DFT results

formula; symmetry; case; theory; remark; result; experimental value
amorphous Sb11Se82S7; -; -; r²SCAN+rVV10; -; "gravimetric density 4.404 g/cc; mean bond length ⟨d⟩ 2.431 Å"; -
triclinic MnSb₃(PO₄)₆; P1, no. 1; -; r²SCAN+U; -; "B/G ratio 1.88; longitudinal sound velocity 5.75 km s⁻¹; shear wave velocity 3.21 km s⁻¹; Debye sound velocity v_D 3.57 km s⁻¹; θ_D 452 K; theoretical minimum κ_L 1.2 W/(m K)"; -
monoclinic Mn₂FeO₄ (manganese iron oxide); C2/m, no. 12; -; r²SCAN+U; -; density of states at the Fermi level 0.30 per eV per atom; -
triclinic Li(H₂SO₄)₃(HSO₄); P1, no. 1; -; r²SCAN+rVV10; -; "effective electron mass at 13° to the b* axis 0.55 mₑ; m_e* (21° from [100]) 0.58 mₑ; m_e* at 17° from c 0.61 mₑ"; -
monoclinic C₁₆H₁₂CoN₂O₆; P2₁/c, no. 14; -; r²SCAN+rVV10; -; "⟨q_Bader⟩(N) -1.28 e; ⟨q_Bader⟩(H) 0.28 e; ⟨q_Bader⟩(Co) 1.48 e; ⟨q_Bader⟩(C) 0.33 e; ⟨q_Bader⟩(O) -1.26 e"; -
Rb2Pd3S4; Fmmm; -; r²SCAN; without LO-TO splitting; maximum zone-center phonon frequency (no LO-TO splitting) 356 cm-1; -
MgZr2Ni9; P4/mmm; -; r²SCAN; -; "normalized volume derivative of the magnetic moment, (V/M)(dM/dV) 1.29; modulus of hydrostatic compression 173 GPa"; -
rhombohedral Co₃CuSb₁₂ (cobalt copper antimonide); R3̄, no. 148; -; r²SCAN; -; elastic stiffness C15 0.8 GPa; -
orthorhombic NiCoF₄ (nickel cobalt fluoride); Cmmm, no. 65; -; r²SCAN+U; -; bulk modulus B 120 GPa; -
CaRhAs; I4/mmm; -; r²SCAN; -; "elastic stiffness C11 149 GPa; elastic stiffness C12 66.2 GPa; elastic stiffness C13 46.9 GPa; elastic stiffness C33 120 GPa; elastic stiffness C44 40.2 GPa; elastic stiffness C66 75.3 GPa"; -
monoclinic MnPdAsO₆; C2/c, no. 15; at 300 kelvin; r²SCAN+U; -; "lattice thermal conductivity κ_L in the a direction 18 W/(m K); LTC along the b-axis 15 W/(m K); lattice thermal conductivity along the c axis 6.9 W/(m K)"; -
monoclinic BaGaF₅ (barium gallium fluoride); C2/c, no. 15; -; HSE06; -; "volumetric mass density 4.075 g/cc; mean nearest-neighbour distance 1.986 Å; unit-cell parameter a 9.578 Å; unit-cell edge length b 7.018 Å; lattice constant c 8.029 Å; lattice angle β of the conventional cell 114.2 deg"; -
Ti4CoN2; Cmcm; -; r²SCAN; -; "elastic stiffness C11 416 GPa; elastic stiffness C12 134 GPa; elastic stiffness C13 103 GPa; elastic stiffness C22 382 GPa; elastic stiffness C23 133 GPa; elastic stiffness C33 397 GPa"; -
Ba5Ru2O9Br2; P63/mmc; at 600 K; r²SCAN; -; "phonon thermal conductivity (κ_ph) 0.75 W/(m K); isotopically pure lattice thermal conductivity 0.75 W/(m K); lattice thermal conductivity at a grain size of 100 nm 0.70 W/(m K); lattice thermal diffusivity α_L 0.40 mm²/s; volumetric specific heat at constant volume 1.86 MJ/(m³ K); C_v-weighted anharmonic phonon linewidth as % of frequency 6.6"; -
orthorhombic CrF₅ (chromium fluoride); Pbcm, no. 57; -; r²SCAN+U+rVV10; -; formation energy from the elements -2.29 eV atom⁻¹; formation enthalpy -1244 kJ/mol (at 298 K, from gas-phase and heterogeneous equilibria)
tetragonal MgSc₂Cu intermetallic; P4/mmm, no. 123; -; PBEsol; -; "arithmetic mean of the Voigt and Reuss shear moduli 31.60 GPa; isotropic Young's modulus in the Voigt–Reuss–Hill (VRH) scheme 81.25 GPa; second-order elastic constant C11 107.1 GPa; second-order elastic constant C12 39.75 GPa; second-order elastic constant C13 53.27 GPa; second-order elastic constant C33 69.48 GPa"; -
bilayer LaOI; -; -; r²SCAN+rVV10; -; "interlayer separation energy 0.255 J/m2; interfacial shear stiffness 18.4 GPa/nm; vdW gap between facing atomic planes 3.05 Å"; -
triclinic SrZnF₆ (strontium zinc fluoride); P1̄, no. 2; -; r²SCAN; -; "elastic stiffness C45 -4.2 GPa; elastic stiffness C46 -4.9 GPa; elastic stiffness C56 -10.9 GPa"; -
trigonal Li₄GaBr₅ (lithium gallium bromide); P3m1, no. 156; -; r²SCAN + spin-orbit coupling; -; "VB spin splitting 110 meV; spin-orbit-induced spin splitting in the conduction band 6 meV; CB spin-splitting coefficient α 0.13 eV Å"; -
rhombohedral TiV₂MoO₆ (titanium vanadium molybdenum oxide); R3, no. 146; -; r²SCAN+U and HSE06; signs depend on the cell's orientation; "piezoelectric charge constant (d11) 14.9 pC/N; piezoelectric charge constant (d14) 35.2 pC/N; piezoelectric charge constant (d15) -51.1 pC/N; piezoelectric charge constant (d22) -9.0 pC/N; piezoelectric charge constant (d31) 0.4 pC/N; piezoelectric charge constant (d33) -0.6 pC/N"; -
monoclinic C₆H₁₂O₄·H₂O; C2, no. 5; -; r²SCAN+rVV10; -; formation energy from the elements -0.57 eV atom⁻¹; -
orthorhombic Cd₂Nb₂O₇ (cadmium niobium oxide); Ima2, no. 46; (011) surface plane; r²SCAN; may be polar; surface formation energy 1.39 J/m2; -
orthorhombic RbO(011)/hexagonal CdSe(101̄0) stack; -; -; r²SCAN+rVV10; -; "work of interfacial separation 0.294 J/m2; shortest film–substrate distance 3.43 Å; interface dipole potential step ΔV -2.44 eV"; -
orthorhombic MgB₂C₂; Pnnm, no. 58; pressurized to 5 GPa; r²SCAN; -; "min. optical phonon freq. at Γ (imag. as negative) 161.6 cm-1; direction-averaged lattice contribution to the thermal conductivity at 300 K 55.84 W/(m K); mean κ_lat of the monoisotopic crystal at T = 300 K 63.80 W/(m K)"; -
cubic W₃Co₂₀B₆ (tungsten cobalt boride); Fm3̄m, no. 225; -; r²SCAN; -; "Drude plasma frequency 1.74 eV; square root of the mean-square Fermi velocity 1.19 ×10⁵ m/s; bulk resistivity × electron mean free path 23.1 ×10⁻¹⁶ Ω m²; spin polarisation of the current 30 %"; -
rhombohedral Ti₃Ag₃Pt₂ intermetallic; R3̄m, no. 166; superlattice period 1 + 1; LDA; -; computed VBM–CBM gap 0.00 eV; -
Pt2ZrGa; P63/mmc; -; r²SCAN; -; "principal EFG component V_zz at the Zr site -7.43 ×10²¹ V/m²; asymmetry parameter of the electric field gradient at Zr 0.00; modulus of the zirconium nuclear quadrupole coupling e²Qq/h 31.6 MHz; highest ν_NQR(Zr) 9.49 MHz; principal EFG component V_zz at the Ga site 10.9 ×10²¹ V/m²; asymmetry parameter of the electric field gradient at Ga 0.00"; -
LaWN3; Amm2; -; r²SCAN; -; "density of states at the Fermi level with spin-orbit coupling 0.06 per eV per atom; SOC-corrected cohesive energy 6.36 eV atom⁻¹"; -
triclinic C₃₂H₂₆CuN₈O₁₀; P1̄, no. 2; -; r²SCAN+rVV10; -; "per-atom electron population of the occupied N(2p) states 3.6; normalized first moment of the occupied N 2p projected density of states about the VBM -5.69 eV; per-atom electron population of the occupied H(1s) states 0.6; normalized first moment of the occupied H 1s projected density of states about the VBM -7.12 eV"; -
P-3m1 Cs2PtC2(11-20) on R-3c Al2O3(01-12); -; -; r²SCAN+rVV10 with HSE06 band edges; -; "valence-band offset (Cs₂PtC₂ minus Al₂O₃) 3.53 eV; conduction-band offset (Cs₂PtC₂ minus Al₂O₃) -3.15 eV"; -
Si; -; (Ge_Si + N_Si) complex; r²SCAN; -; "minimum computed energy of the pair at 3.85 Å relative to the pair at its shortest separation (total charge +1) 0.00 eV; minimum computed energy of the pair at 4.52 Å relative to the pair at its shortest separation (total charge +1) 0.03 eV; minimum computed energy of the pair at 5.45 Å relative to the pair at its shortest separation (total charge +1) 0.02 eV"; -
RbCaBi; P4/nmm; -; r²SCAN+rVV10; -; "shear modulus G 10 GPa; modulus of elasticity in tension 24 GPa"; -